Ba2HfOsO6 [Fm-3m] / r2SCAN / B0: 185 GPa
ScTiCuAl4Si [Pmm2, no. 25] / PBEsol / B0: 111 GPa
CuGa5S8 [C2, no. 5] / r2SCAN / B0: 52 GPa
ordered Mg0.75Hg0.25O [P4/mmm, no. 123] / PBEsol / B0: 142 GPa
Ca2CoPtN [P4/mmm, no. 123] / r2SCAN / B0: 91 GPa
PbSb2O6 [C2/m, no. 12] / HSEsol / B0: 98 GPa
Mg18GeSe6S13 [P1, no. 1] / r2SCAN+rVV10 / B0: 76 GPa
Er2CdGe2 [P4/mbm, no. 127] / r2SCAN / B0: 84 GPa
La2Cu3Al5 [Ibam] / r2SCAN / B0: 87 GPa
LiTa6C6F2 [P-4m2, no. 115] / r2SCAN / B0: 214 GPa
CaAl2SiO6 [Cc, no. 9] / r2SCAN / B0: 146 GPa
V2MoRh [Cmcm, no. 63] / r2SCAN / B0: 228 GPa
HgBe4Te5 [I-4, no. 82] / r2SCAN / B0: 55 GPa
SrZn2InGa [I4mm, no. 107] / r2SCAN / B0: 54 GPa
HfAuCu4 [F-43m] / PBEsol / B0: 178 GPa
barringerite (Fe2P) / HSE06 / B0: 111 GPa [experiment: bulk modulus = 165 GPa (powder)]
K2O2 [Cmce, no. 64] / r2SCAN / B0: 37 GPa
CaNiO3 [Pm-3m, no. 221] / MACE-MPA-0 (machine-learned potential) / B0: 99 GPa
La2Au2AlInGa4 [Pmm2] / PBEsol / B0: 88 GPa
zincblende HgSe / r2SCAN+D4 / B0: 52 GPa [experiment: bulk modulus = 50 GPa]
Sc2MnAuC [P4/mmm] / r2SCAN / B0: 122 GPa
LaAu2In4 [Pnma, no. 62] / r2SCAN / B0: 77 GPa
NaErS2 [R-3m, no. 166] / r2SCAN / B0: 52 GPa
Ga2Te5 [I4/m] / r2SCAN+rVV10 / B0: 24 GPa